Calculated properties

DFT (r2SCAN) run on tetragonal Ga₂Ta (No. 141) finished: Drude plasma energy ħΩ_p = 3.21 eV, Fermi velocity v_F (rms) = 4.92 ×10⁵ m/s, resistivity–mean free path product (ρλ) = 24.9 ×10⁻¹⁶ Ω m², lowest free-carrier plasma energy = 2.35 eV, max. plasma freq. = 3.56 eV, ρ_0λ along the best axis = 20.3 ×10⁻¹⁶ Ω m²
DFT (r2SCAN) run on cubic Ge₆Ni₇Sc₄ (No. 229) finished: Drude plasma energy ħΩ_p = 2.25 eV, Fermi velocity v_F (rms) = 2.02 ×10⁵ m/s, resistivity–mean free path product (ρλ) = 21.6 ×10⁻¹⁶ Ω m²
DFT (r2SCAN) run on LaYAuGa (F-43m) finished: Drude plasma energy ħΩ_p = 3.17 eV, Fermi velocity v_F (rms) = 4.28 ×10⁵ m/s, resistivity–mean free path product (ρλ) = 24.6 ×10⁻¹⁶ Ω m²
DFT (r2SCAN) run on tetragonal Pd₅Sb₂Sr₂ (No. 123) finished: Drude plasma energy ħΩ_p = 4.69 eV, Fermi velocity v_F (rms) = 6.78 ×10⁵ m/s, resistivity–mean free path product (ρλ) = 16.4 ×10⁻¹⁶ Ω m², lowest free-carrier plasma energy = 4.53 eV, max. plasma freq. = 5.00 eV, ρ_0λ along the best axis = 15.3 ×10⁻¹⁶ Ω m²
DFT (r2SCAN) run on orthorhombic Au₁₄GaZn (No. 65) finished: Drude plasma energy ħΩ_p = 7.00 eV, Fermi velocity v_F (rms) = 10.4 ×10⁵ m/s, resistivity–mean free path product (ρλ) = 10.8 ×10⁻¹⁶ Ω m², lowest free-carrier plasma energy = 6.90 eV, max. plasma freq. = 7.16 eV, ρ_0λ along the best axis = 10.4 ×10⁻¹⁶ Ω m²
DFT (r2SCAN) run on rhombohedral Au₄Rb₁₀S (No. 166) finished: Drude plasma energy ħΩ_p = 1.36 eV, Fermi velocity v_F (rms) = 2.35 ×10⁵ m/s, resistivity–mean free path product (ρλ) = 67.4 ×10⁻¹⁶ Ω m², lowest free-carrier plasma energy = 0.85 eV, max. plasma freq. = 1.56 eV, ρ_0λ along the best axis = 52.4 ×10⁻¹⁶ Ω m²
DFT (r2SCAN) run on orthorhombic NNpP (No. 63) finished: Drude plasma energy ħΩ_p = 2.49 eV, Fermi velocity v_F (rms) = 2.76 ×10⁵ m/s, resistivity–mean free path product (ρλ) = 26.9 ×10⁻¹⁶ Ω m², lowest free-carrier plasma energy = 0.46 eV, max. plasma freq. = 3.90 eV, ρ_0λ along the best axis = 13.0 ×10⁻¹⁶ Ω m²
DFT (r2SCAN) run on Ca2Ni12Cu5 (R-3m) finished: Drude plasma energy ħΩ_p = 3.17 eV, Fermi velocity v_F (rms) = 2.02 ×10⁵ m/s, resistivity–mean free path product (ρλ) = 15.5 ×10⁻¹⁶ Ω m², lowest free-carrier plasma energy = 2.90 eV, max. plasma freq. = 3.30 eV, ρ_0λ along the best axis = 15.0 ×10⁻¹⁶ Ω m²
DFT (r2SCAN) run on C49 hafnium disilicide finished: Drude plasma energy ħΩ_p = 3.93 eV, Fermi velocity v_F (rms) = 6.67 ×10⁵ m/s, resistivity–mean free path product (ρλ) = 22.6 ×10⁻¹⁶ Ω m², lowest free-carrier plasma energy = 2.67 eV, max. plasma freq. = 4.67 eV, ρ_0λ along the best axis = 16.6 ×10⁻¹⁶ Ω m²; vs measured: plasma energy = 1.5 eV (Drude parameters from optical data collated by Nava et al.)
DFT (r2SCAN) run on rhombohedral CoFe₆Mn (No. 166) finished: Drude plasma energy ħΩ_p = 4.87 eV, Fermi velocity v_F (rms) = 5.10 ×10⁵ m/s, resistivity–mean free path product (ρλ) = 14.5 ×10⁻¹⁶ Ω m², lowest free-carrier plasma energy = 4.71 eV, max. plasma freq. = 5.18 eV, ρ_0λ along the best axis = 13.9 ×10⁻¹⁶ Ω m²
DFT (r2SCAN) run on tetragonal GaHf₄Ni (No. 97) finished: Drude plasma energy ħΩ_p = 3.04 eV, Fermi velocity v_F (rms) = 2.61 ×10⁵ m/s, resistivity–mean free path product (ρλ) = 15.8 ×10⁻¹⁶ Ω m², lowest free-carrier plasma energy = 2.30 eV, max. plasma freq. = 4.14 eV, ρ_0λ along the best axis = 9.47 ×10⁻¹⁶ Ω m²
DFT (r2SCAN) run on Zr3NiPt2Ga2Al (Amm2) finished: Drude plasma energy ħΩ_p = 3.18 eV, Fermi velocity v_F (rms) = 5.46 ×10⁵ m/s, resistivity–mean free path product (ρλ) = 27.1 ×10⁻¹⁶ Ω m², lowest free-carrier plasma energy = 0.80 eV, max. plasma freq. = 5.37 eV, ρ_0λ along the best axis = 9.53 ×10⁻¹⁶ Ω m²
DFT (r2SCAN) run on hexagonal CuNi₅ (No. 187) finished: Drude plasma energy ħΩ_p = 4.97 eV, Fermi velocity v_F (rms) = 3.11 ×10⁵ m/s, resistivity–mean free path product (ρλ) = 7.83 ×10⁻¹⁶ Ω m², lowest free-carrier plasma energy = 3.14 eV, max. plasma freq. = 5.67 eV, ρ_0λ along the best axis = 6.02 ×10⁻¹⁶ Ω m²
DFT (r2SCAN) run on tetragonal GaIr₂Mo (No. 123) finished: Drude plasma energy ħΩ_p = 5.97 eV, Fermi velocity v_F (rms) = 7.52 ×10⁵ m/s, resistivity–mean free path product (ρλ) = 11.7 ×10⁻¹⁶ Ω m², lowest free-carrier plasma energy = 5.88 eV, max. plasma freq. = 6.14 eV, ρ_0λ along the best axis = 11.6 ×10⁻¹⁶ Ω m²
DFT (r2SCAN) run on orthorhombic Ag₃CuSr₂ (No. 69) finished: Drude plasma energy ħΩ_p = 4.75 eV, Fermi velocity v_F (rms) = 7.92 ×10⁵ m/s, resistivity–mean free path product (ρλ) = 18.2 ×10⁻¹⁶ Ω m², lowest free-carrier plasma energy = 4.02 eV, max. plasma freq. = 5.16 eV, ρ_0λ along the best axis = 15.7 ×10⁻¹⁶ Ω m²
DFT (r2SCAN) run on tetragonal CoGaMnZn (No. 121) finished: Drude plasma energy ħΩ_p = 3.30 eV, Fermi velocity v_F (rms) = 4.00 ×10⁵ m/s, resistivity–mean free path product (ρλ) = 20.6 ×10⁻¹⁶ Ω m², lowest free-carrier plasma energy = 2.80 eV, max. plasma freq. = 3.53 eV, ρ_0λ along the best axis = 18.9 ×10⁻¹⁶ Ω m²
r²SCAN+rVV10 run on hexagonal MoSb₂Y₆ (No. 189) finished: Drude plasma energy ħΩ_p = 1.86 eV, Fermi velocity v_F (rms) = 2.67 ×10⁵ m/s, resistivity–mean free path product (ρλ) = 39.8 ×10⁻¹⁶ Ω m², lowest free-carrier plasma energy = 1.84 eV, max. plasma freq. = 1.91 eV, ρ_0λ along the best axis = 39.5 ×10⁻¹⁶ Ω m²
DFT (r2SCAN) run on orthorhombic GaIn₂Pd₈ (No. 71) finished: Drude plasma energy ħΩ_p = 4.83 eV, Fermi velocity v_F (rms) = 6.98 ×10⁵ m/s, resistivity–mean free path product (ρλ) = 15.7 ×10⁻¹⁶ Ω m², lowest free-carrier plasma energy = 4.24 eV, max. plasma freq. = 5.31 eV, ρ_0λ along the best axis = 13.8 ×10⁻¹⁶ Ω m²
DFT (r2SCAN) run on tetragonal AlPd₂SrZn (No. 119) finished: Drude plasma energy ħΩ_p = 5.69 eV, Fermi velocity v_F (rms) = 8.11 ×10⁵ m/s, resistivity–mean free path product (ρλ) = 13.1 ×10⁻¹⁶ Ω m², lowest free-carrier plasma energy = 4.60 eV, max. plasma freq. = 6.16 eV, ρ_0λ along the best axis = 11.2 ×10⁻¹⁶ Ω m²
DFT (r2SCAN) run on monoclinic AuMg₈Rh₂ (No. 12) finished: Drude plasma energy ħΩ_p = 4.88 eV, Fermi velocity v_F (rms) = 7.10 ×10⁵ m/s, resistivity–mean free path product (ρλ) = 15.4 ×10⁻¹⁶ Ω m², lowest free-carrier plasma energy = 4.67 eV, max. plasma freq. = 5.15 eV, ρ_0λ along the best axis = 14.0 ×10⁻¹⁶ Ω m²
DFT (r2SCAN) run on rhombohedral Bi₄Mg₄Ni₅ (No. 160) finished: Drude plasma energy ħΩ_p = 3.98 eV, Fermi velocity v_F (rms) = 4.90 ×10⁵ m/s, resistivity–mean free path product (ρλ) = 16.0 ×10⁻¹⁶ Ω m², lowest free-carrier plasma energy = 3.06 eV, max. plasma freq. = 4.36 eV, ρ_0λ along the best axis = 13.3 ×10⁻¹⁶ Ω m²
r²SCAN+U run on rhombohedral NiO₂Rh (No. 166) finished: Drude plasma energy ħΩ_p = 5.37 eV, Fermi velocity v_F (rms) = 5.61 ×10⁵ m/s, resistivity–mean free path product (ρλ) = 10.9 ×10⁻¹⁶ Ω m², lowest free-carrier plasma energy = 2.82 eV, max. plasma freq. = 6.26 eV, ρ_0λ along the best axis = 8.74 ×10⁻¹⁶ Ω m²
DFT (r2SCAN) run on orthorhombic CuIr₅Sc₆ (No. 71) finished: Drude plasma energy ħΩ_p = 3.80 eV, Fermi velocity v_F (rms) = 4.90 ×10⁵ m/s, resistivity–mean free path product (ρλ) = 17.5 ×10⁻¹⁶ Ω m², lowest free-carrier plasma energy = 3.01 eV, max. plasma freq. = 4.17 eV, ρ_0λ along the best axis = 15.0 ×10⁻¹⁶ Ω m²
DFT (r2SCAN) run on Mg4IrCu2 (R-3m) finished: Drude plasma energy ħΩ_p = 5.45 eV, Fermi velocity v_F (rms) = 6.88 ×10⁵ m/s, resistivity–mean free path product (ρλ) = 11.8 ×10⁻¹⁶ Ω m², lowest free-carrier plasma energy = 4.74 eV, max. plasma freq. = 5.77 eV, ρ_0λ along the best axis = 10.8 ×10⁻¹⁶ Ω m²
DFT (r2SCAN) run on tetragonal Ru₃Ta₂Zr (No. 123) finished: Drude plasma energy ħΩ_p = 3.86 eV, Fermi velocity v_F (rms) = 3.65 ×10⁵ m/s, resistivity–mean free path product (ρλ) = 14.2 ×10⁻¹⁶ Ω m², lowest free-carrier plasma energy = 2.83 eV, max. plasma freq. = 4.29 eV, ρ_0λ along the best axis = 11.9 ×10⁻¹⁶ Ω m²
DFT (r2SCAN) run on hexagonal LaRuZn (No. 189) finished: Drude plasma energy ħΩ_p = 2.70 eV, Fermi velocity v_F (rms) = 2.97 ×10⁵ m/s, resistivity–mean free path product (ρλ) = 21.7 ×10⁻¹⁶ Ω m², lowest free-carrier plasma energy = 2.17 eV, max. plasma freq. = 3.54 eV, ρ_0λ along the best axis = 13.6 ×10⁻¹⁶ Ω m²
DFT (r2SCAN) run on tetragonal Ca₂GeNi₄Si₃ (No. 115) finished: Drude plasma energy ħΩ_p = 5.02 eV, Fermi velocity v_F (rms) = 5.57 ×10⁵ m/s, resistivity–mean free path product (ρλ) = 11.2 ×10⁻¹⁶ Ω m², lowest free-carrier plasma energy = 3.68 eV, max. plasma freq. = 5.56 eV, ρ_0λ along the best axis = 8.66 ×10⁻¹⁶ Ω m²
DFT (r2SCAN) run on trigonal Mn₂Pd₃Sb (No. 164) finished: Drude plasma energy ħΩ_p = 4.35 eV, Fermi velocity v_F (rms) = 5.73 ×10⁵ m/s, resistivity–mean free path product (ρλ) = 15.5 ×10⁻¹⁶ Ω m², lowest free-carrier plasma energy = 3.71 eV, max. plasma freq. = 4.63 eV, ρ_0λ along the best axis = 13.6 ×10⁻¹⁶ Ω m²
DFT (r2SCAN) run on tetragonal Ag₂Pd₅Zn (No. 139) finished: Drude plasma energy ħΩ_p = 5.03 eV, Fermi velocity v_F (rms) = 4.75 ×10⁵ m/s, resistivity–mean free path product (ρλ) = 10.5 ×10⁻¹⁶ Ω m², lowest free-carrier plasma energy = 4.94 eV, max. plasma freq. = 5.08 eV, ρ_0λ along the best axis = 9.90 ×10⁻¹⁶ Ω m²
DFT (r2SCAN) run on monoclinic BiGe₂Pd₈ (No. 12) finished: Drude plasma energy ħΩ_p = 4.67 eV, Fermi velocity v_F (rms) = 5.91 ×10⁵ m/s, resistivity–mean free path product (ρλ) = 14.1 ×10⁻¹⁶ Ω m², lowest free-carrier plasma energy = 4.01 eV, max. plasma freq. = 5.03 eV, ρ_0λ along the best axis = 12.4 ×10⁻¹⁶ Ω m²
DFT (r2SCAN) run on tetragonal Cu₂NbSn₄Ti (No. 99) finished: Drude plasma energy ħΩ_p = 2.38 eV, Fermi velocity v_F (rms) = 3.64 ×10⁵ m/s, resistivity–mean free path product (ρλ) = 33.8 ×10⁻¹⁶ Ω m², lowest free-carrier plasma energy = 1.68 eV, max. plasma freq. = 2.67 eV, ρ_0λ along the best axis = 27.6 ×10⁻¹⁶ Ω m²
DFT (r2SCAN) run on FeGe (Pnma) finished: Drude plasma energy ħΩ_p = 4.07 eV, Fermi velocity v_F (rms) = 5.35 ×10⁵ m/s, resistivity–mean free path product (ρλ) = 19.3 ×10⁻¹⁶ Ω m², lowest free-carrier plasma energy = 3.44 eV, max. plasma freq. = 4.74 eV, ρ_0λ along the best axis = 14.8 ×10⁻¹⁶ Ω m²